{"formula": "monoclinic Sr2SiO4", "sg": "P21/m, #11", "case": "spin polarisation off", "xc": "DFT-r2SCAN", "atomic volume [Å³ per atom]": 14.8}
{"formula": "C16 Al2Cu", "case": "under 6 GPa", "observed": "Al2Cu (I4/mcm) at ambient pressure: volume 14.96 Å³/atom (diffraction)", "xc": "EAM (force field)", "atomic volume [Å³ per atom]": 14.1}
{"formula": "triclinic Ba2EuI4Br2", "sg": "P-1, #2", "xc": "DFT-PBE", "atomic volume [Å³ per atom]": 54.0}
{"formula": "AuAlGa", "sg": "F-43m", "case": "1 + 1 superlattice", "xc": "PET-OMAD-S (machine-learned potential)", "atomic volume [Å³ per atom]": 18.3}
{"formula": "monoclinic TeO2", "sg": "P21/c, #14", "observed": "TeO2 (P41212): volume 14.70 Å³/atom (diffraction)", "xc": "rev-vdW-DF2", "atomic volume [Å³ per atom]": 15.4}
{"formula": "cubic Li", "sg": "Im-3m, #229", "case": "(001) plane strained biaxially by -3%", "observed": "unstrained Li (Im-3m): volume 21.63 Å³/atom (293 K, diffraction)", "xc": "WC", "atomic volume [Å³ per atom]": 20.1}
{"formula": "Mn3Ru3GeAs2", "sg": "P-62m", "xc": "DFT-r2SCAN", "atomic volume [Å³ per atom]": 14.7}
{"formula": "monoclinic Ba6B14O27", "sg": "C2, #5", "xc": "DFT-r2SCAN", "atomic volume [Å³ per atom]": 13.8}
{"formula": "B2 CoFe", "sg": "Pm-3m", "case": "+2% biaxial strain in the (001) plane", "observed": "unstrained CoFe (Pm-3m): volume 11.66 Å³/atom (diffraction)", "xc": "DFT-PBEsol", "atomic volume [Å³ per atom]": 11.3}
{"formula": "monoclinic HfO(OH)Cl", "sg": "P21/m, #11", "xc": "DFT-HSE06", "atomic volume [Å³ per atom]": 13.2}
{"formula": "zinc blende CdTe", "case": "+1.6% [110] uniaxial strain", "observed": "unstrained CdTe (F-43m): volume 34.01 Å³/atom (diffraction)", "xc": "PBE+D4", "atomic volume [Å³ per atom]": 34.7}
{"formula": "cubic LiMgPtIn", "sg": "F-43m, #216", "xc": "DFT-r2SCAN", "atomic volume [Å³ per atom]": 16.8}
{"formula": "monoclinic Cu2SiSe3", "sg": "Cc, #9", "xc": "DFT-r2SCAN", "atomic volume [Å³ per atom]": 20.6}
{"formula": "tetragonal MnAuCl5", "sg": "I4, #79", "xc": "r²SCAN+U", "atomic volume [Å³ per atom]": 36.9}
{"formula": "orthorhombic Cu2AsTe", "sg": "Pmm2, #25", "xc": "DFT-r2SCAN", "atomic volume [Å³ per atom]": 20.2}
{"formula": "cubic LiReGa2", "sg": "Fm-3m, #225", "xc": "DFT-r2SCAN", "atomic volume [Å³ per atom]": 14.0}
{"formula": "hexagonal VO", "sg": "P63/mmc, #194", "observed": "VO (Fm-3m): volume 8.74 Å³/atom (diffraction)", "xc": "r²SCAN+U", "atomic volume [Å³ per atom]": 10.1}
{"formula": "orthorhombic Ir2Ga2Ge", "sg": "Pbcn, #60", "xc": "r²SCAN+rVV10", "atomic volume [Å³ per atom]": 15.3}
{"formula": "hexagonal CaAu2Al", "sg": "P63/mmc, #194", "xc": "DFT-r2SCAN", "atomic volume [Å³ per atom]": 20.8}
{"formula": "tetragonal LaYAg2", "sg": "P4/mmm, #123", "xc": "DFT-r2SCAN", "atomic volume [Å³ per atom]": 25.6}
{"formula": "Zr3CCl4", "sg": "P3m1", "xc": "vdW-DF3-opt2", "atomic volume [Å³ per atom]": 19.3}
{"formula": "rhombohedral CaPaP2", "sg": "R-3m, #166", "xc": "DFT-r2SCAN", "atomic volume [Å³ per atom]": 23.8}
{"formula": "rock salt CaTe", "case": "under 4 GPa", "observed": "CaTe (Fm-3m) at ambient pressure: volume 31.93 Å³/atom (diffraction)", "xc": "r²SCAN+D3(BJ)", "atomic volume [Å³ per atom]": 29.4}
{"formula": "orthorhombic Mg2SnO4", "sg": "Cmmm, #65", "xc": "DFT-r2SCAN", "atomic volume [Å³ per atom]": 11.6}